Pa(SO4)2Cl [P-3m1]; r2SCAN; theoretical Eg 2.05 eV
LiSbTeO6 [P-31c]; r2SCAN; theoretical Eg 3.17 eV
palladium ditelluride [P-3m1, no. 164]; HSE06; theoretical Eg 0.00 eV [measured: band gap = 0 eV (a metal, no gap)]
Al2 Hf3(100) slab [P4₂/mnm, no. 136], film 7.5 angstroms in thickness; HSE06; theoretical Eg 0.00 eV